| Formula | Symmetry | Functional | ΔH_f [eV per atom] | lab value |
|---|---|---|---|---|
| Ca3SeS2 | P-3m1 | r2SCAN meta-GGA | -2.41 | - |
| Ga2SnSe3 | #156 | r2SCAN+rVV10 | -0.57 | - |
| samarium oxide bromide (SmOBr) | #129 | rev-vdW-DF2 | -3.02 | formation enthalpy = -3.252 eV per atom (with estimated heat capacities, at 298 K, by Knudsen effusion) |
| K3NiOTe | #11 | r2SCAN meta-GGA | -1.12 | - |
| RbLiBeF4 | #82 | r2SCAN meta-GGA | -3.25 | - |
| 1T-platinum disulphide | - | r2SCAN+D4 | -0.45 | formation enthalpy = -108.8 kJ/mol |
| C15 TmPt2 | - | DFT (PBE) | -1.10 | - |
| PrBiTe | #129 | r2SCAN meta-GGA | -1.32 | - |